## Tl3Sc3USe8 (R-3m)
r2SCAN+rVV10 results
computed least direct gap: 0.88 eV
computed band gap with spin-orbit coupling: 0.62 eV

## Mg2ScNpN4 (P2/m)
HSE results
computed least direct gap: 2.36 eV

## MgBe3Se4 (I-42m)
HSE results
computed least direct gap: 3.53 eV
computed band gap with spin-orbit coupling: 3.38 eV

## AsPO5 (P2_12_12_1)
HSE results
computed least direct gap: 4.70 eV
computed band gap with spin-orbit coupling: 4.69 eV

## Na3Ni2OsO6 (C2/m)
r2SCAN+U results
computed least direct gap: 1.34 eV
computed band gap with spin-orbit coupling: 1.21 eV

## Tl2Hg3Te4 (C2/c)
HSE results
computed least direct gap: 1.31 eV
computed band gap with spin-orbit coupling: 1.12 eV
computed least direct gap with spin-orbit coupling: 1.12 eV
experiment: optical gap 0.9 eV (at an unstated temperature)

## CsInTe2 (C2/c)
HSE results
computed least direct gap: 2.31 eV

## Ca2LaAgTe4 (P2/m)
HSE results
computed least direct gap: 1.48 eV
computed band gap with spin-orbit coupling: 1.17 eV
computed least direct gap with spin-orbit coupling: 1.22 eV

## Mg8Ni3Mn2O13 (Cm)
r2SCAN+U results
computed least direct gap: 2.97 eV

## BaGa2Po4 (I422)
HSE results
computed least direct gap: 1.03 eV
computed band gap with spin-orbit coupling: 0.00 eV

## 2H-AuAlO2 (P6_3/mmc)
HSE results
computed least direct gap: 2.64 eV
computed band gap with spin-orbit coupling: 1.71 eV
computed least direct gap with spin-orbit coupling: 2.35 eV

## CaZrIrO6 (P-31c)
r²SCAN results
computed least direct gap: 0.93 eV
computed band gap with spin-orbit coupling: 0.73 eV

## Sr4As2O (I4/mmm)
HSE results
computed least direct gap: 1.91 eV
computed band gap with spin-orbit coupling: 1.76 eV
density: 4.46 g/cm³
energy above competing phases: -39 meV/atom

## RbGeP (Cm)
HSE results
computed least direct gap: 2.70 eV
computed band gap with spin-orbit coupling: 2.64 eV

## TaNbSe4 (P-6m2)
HSE results
computed least direct gap: 0.51 eV

## C6H10N18O2 (P-1)
HSE results
computed least direct gap: 4.04 eV
computed band gap with spin-orbit coupling: 3.98 eV